We ran DFT (r2SCAN) on COSc2 (R-3m, No. 166) and found that its formation energy is -2.13 eV per atom.
When lithium metatitanate (Immm, No. 71) is calculated with DFT (r2SCAN), the formation energy is -2.84 eV per atom. Experiment gives Li2TiO3 (A) a formation enthalpy of -1670.7 kJ/mol (298 K).
When Li6MgBr6Cl2 (R3m) is calculated with DFT (r2SCAN), the formation energy is -1.81 eV per atom.
When Nb2Se8I (I422) is calculated with MACE-MPA-0 (machine-learned potential), the formation energy is -0.59 eV per atom.
We ran DFT (r2SCAN) on Au3SiTl (Pm-3m, No. 221) and found that its formation energy is 0.04 eV per atom.
When N6Nb2Pr3 (I4/mmm, No. 139) is calculated with DFT (r2SCAN), the formation energy is -1.49 eV per atom.
We ran r2SCAN+rVV10 on BiSCl (P21/m) and found that its formation energy is -0.82 eV per atom. In experiments on BiSCl (Pnma), the formation enthalpy is -208 kJ/mol (at 298 K, from decomposition pressures).
We ran DFT (r2SCAN) on ScFeSi (Pnma) and found that its formation energy is -0.61 eV per atom.
When half-Heusler GeNiZr (F-43m, No. 216) is calculated with DFT-PBE, the formation energy is -0.79 eV per atom.
We ran DFT (r2SCAN) on Ca3Cd4Cu4 (I-43m, No. 217) and found that its formation energy is -0.16 eV per atom.
We ran r2SCAN+rVV10 on CuTh2 (I4/mcm, No. 140) and found that its formation energy is -0.07 eV per atom.
We ran DFT-PBEsol on AuCu I and found that its formation energy is -0.06 eV per atom. Experiment gives AuCu (P4/mmm) a formation enthalpy of -18 kJ/mol (at 320 K, by liquid tin solution calorimetry).